DFT results

| formula | symmetry | theory | remark | formation enthalpy [eV per atom] | measured |
|---|---|---|---|---|---|
| LiCdAlTe3 | Cm, no. 8 | PBEsol | - | -0.55 | - |
| Rb2CoPu3O12 | P-1, no. 2 | r2SCAN+U | - | -2.27 | - |
| Be2TaBO6 | Ibam, no. 72 | r2SCAN | - | -2.82 | - |
| BiTeS4 | C2/m, no. 12 | r2SCAN+rVV10 | - | -0.11 | - |
| LiCdGaTe3 | Cm, no. 8 | LDA | doubtful: it includes the strain energy of another functional's geometry | -0.49 | - |
| Ba2SnO3 | P21/c | r2SCAN | - | -2.41 | - |
| Rb2ZnCl4 | I4/mmm | PBEsol | - | -1.67 | - |
| C14 HfMn2 | P63/mmc | r2SCAN+rVV10 | - | -0.21 | formation enthalpy -61 kJ/mol (by direct synthesis calorimetry) |